Calculated properties

According to HSE06, orthorhombic GaSr3P3 (space group Cmce) has a theoretical smallest direct band-gap energy Eg,dir of 1.38 eV and a theoretical Eg^SOC of 1.37 eV.
At the r2SCAN level, tetragonal PtBe2O3 (space group P42/mmc) shows a theoretical smallest direct band-gap energy Eg,dir of 0.58 eV.
At the HSE06 level, Na5Gd4Si4O16F (space group I-4) shows a theoretical smallest direct band-gap energy Eg,dir of 6.55 eV.
At the HSE06 level, Ge4SiO4TeSe5 (space group P-4) shows a theoretical smallest direct band-gap energy Eg,dir of 2.91 eV.
At the HSE06 level, monoclinic TiNpKO5 (space group C2/c) shows a theoretical smallest direct band-gap energy Eg,dir of 2.73 eV.
According to HSE06, K2Na4Be2O5 (space group P42/mnm) has a theoretical smallest direct band-gap energy Eg,dir of 4.20 eV and a theoretical Eg^SOC of 4.14 eV.
According to HSE06, cubic ordered In1.5Ga0.5F3 (space group Fm-3m) has a theoretical smallest direct band-gap energy Eg,dir of 2.93 eV and a theoretical Eg^SOC of 2.91 eV.
At the HSE06 level, PdS2O7 (space group P63/m) shows a theoretical smallest direct band-gap energy Eg,dir of 2.33 eV and a theoretical Eg^SOC of 2.34 eV.
According to r2SCAN+rVV10, Co2Sc2Se5 (space group Cm) has a theoretical smallest direct band-gap energy Eg,dir of 0.73 eV.
As measured, VMnBiO5 (P-1) has a band gap of 1.8 eV (powder, diffuse reflectance). According to HSE06, triclinic VMnBiO5 (space group P-1) has a theoretical smallest direct band-gap energy Eg,dir of 3.14 eV and a theoretical Eg^SOC of 3.04 eV.
At the HSE06 level, monoclinic Mg2LiSi4N7 (space group P21) shows a theoretical smallest direct band-gap energy Eg,dir of 5.74 eV, a theoretical density of 3.11 g/cc and an E_hull (compound itself excluded from the hull) of 40 meV/atom.
According to HSE06, orthorhombic Cu2LaBaO4 (space group Pmma) has a theoretical smallest direct band-gap energy Eg,dir of 3.03 eV, a theoretical density of 6.22 g/cc and an E_hull (compound itself excluded from the hull) of 35 meV/atom.
At the HSE06 level, rhombohedral Ni3Cr2TiP6O24 (space group R3) shows a theoretical smallest direct band-gap energy Eg,dir of 0.07 eV.
At the HSE06 level, tetragonal BeSrAsF (space group P4/nmm) shows a theoretical smallest direct band-gap energy Eg,dir of 1.80 eV, a theoretical Eg^SOC of 1.69 eV and a theoretical min. direct gap (incl. SOC) of 1.69 eV.
According to HSE06, orthorhombic ThAgFrS3 (space group Cmcm) has a theoretical smallest direct band-gap energy Eg,dir of 3.34 eV, a theoretical Eg^SOC of 3.28 eV and a theoretical min. direct gap (incl. SOC) of 3.33 eV.
At the HSE06 level, rhombohedral Cs2BaSe2O6 (space group R-3m) shows a theoretical smallest direct band-gap energy Eg,dir of 5.59 eV and a theoretical Eg^SOC of 5.59 eV.
As measured, Mg0.75Cd0.25Te (alloy, F-43m) has a band gap of 2.8 eV (film). At the HSE06 level, tetragonal ordered Mg0.75Cd0.25Te (space group I-42m) shows a theoretical smallest direct band-gap energy Eg,dir of 2.85 eV.
According to HSE06, monoclinic CrPbLi4O6 (space group C2) has a theoretical smallest direct band-gap energy Eg,dir of 2.74 eV and a theoretical Eg^SOC of 2.70 eV.
At the r2SCAN level, trigonal OsFr2F6 (space group P-3m1) shows a theoretical smallest direct band-gap energy Eg,dir of 0.76 eV and a theoretical Eg^SOC of 0.77 eV.
In the lab, Mg0.25Zn0.75O (alloy, wurtzite, P63mc) shows a band gap of 3.8 eV (film, 300 K, optical absorption). At the HSE06 level, monoclinic ordered Mg0.25Zn0.75O (space group Cm) shows a theoretical smallest direct band-gap energy Eg,dir of 3.10 eV.
Experiment gives ZnNa2Ge2S6 (Cc) a band gap of 3.25 eV. According to PBE0, monoclinic ZnNa2Ge2S6 (space group Cc) (with r2SCAN cell and atomic positions) has a theoretical smallest direct band-gap energy Eg,dir of 4.20 eV.
According to HSE06, monoclinic Np3NaRb2S8 (space group Pc) has a theoretical smallest direct band-gap energy Eg,dir of 1.60 eV.
At the HSE06 level, tetragonal ordered MgSn0.5Ge0.5P2 (space group I-4) shows a theoretical smallest direct band-gap energy Eg,dir of 2.27 eV.
At the r2SCAN+U+rVV10 level, FeBr2Cl (space group Imm2) shows a theoretical smallest direct band-gap energy Eg,dir of 1.91 eV.